Simulation summary

RbAu2PSe4 in I222 was studied in rev-vdW-DF2, where its calculated lowest direct band-gap energy E_dir equals 0.673 eV.
In4Te3 in Pnnm was studied in M06-SX, where its calculated lowest direct band-gap energy E_dir equals 0.695 eV. As measured, it has a band gap of 0.48 eV (In4Se3 type, orthorhombic, direct).
Within HSE06+D3(BJ), HfZrSnS6 in R-3 (keeping the HfZrSnSe6 lattice) is found to have a calculated lowest direct band-gap energy E_dir of 1.558 eV.
Al2CO in R-3m (+2% isotropic strain within the (11-20) plane) was studied in HSE, where its calculated lowest direct band-gap energy E_dir equals 1.470 eV, its elastic strain energy equals 10.40 meV per atom and its average in-plane stress (tensile positive) equals 8.119 GPa.
Within TPSSh, KPF6 in Fm-3m is found to have a calculated lowest direct band-gap energy E_dir of 8.870 eV.
AgCNSe in Pnnm (keeping the AgCNS lattice) was studied in evGW0@r²SCAN, where its calculated lowest direct band-gap energy E_dir equals 3.447 eV.
SrCO3 in R3m (-0.75% uniaxial strain along [0001]) was studied in BEEF-vdW, where its calculated lowest direct band-gap energy E_dir equals 4.756 eV.
Li4PtO4 in I4/m was studied in HSE (remark: doubtful: it relaxed to a cell whose proportions differ from the given one's by over 8%), where its calculated lowest direct band-gap energy E_dir equals 1.135 eV, its Hill shear modulus equals 32.53 GPa, its E_Hill equals 84.12 GPa, its second-order elastic constant C11 equals 87.03 GPa, its second-order elastic constant C12 equals 42.92 GPa and its second-order elastic constant C13 equals 62.91 GPa.
Within HSE, LiHfIrSn in F-43m is found to have a calculated lowest direct band-gap energy E_dir of 2.925 eV.
wurtzite BN (uniaxial strain ε = +1.2% along [11-20]) was studied in mBJ, where its calculated lowest direct band-gap energy E_dir equals 9.496 eV. In experiments on BN (hexagonal (layered), P63/mmc), the smallest direct gap is 6.42 eV (film, 300 K, photocurrent excitation spectroscopy).
bixbyite Ga2O3 was studied in HSE, where its calculated lowest direct band-gap energy E_dir equals 4.381 eV. As measured, Ga2O3 (β, C2/m) has a smallest direct gap of 4.9 eV (ARPES).
VCoSi in F-43m (+1.6% isotropic strain within the (001) plane) was studied in HSE, where its calculated lowest direct band-gap energy E_dir equals 1.726 eV.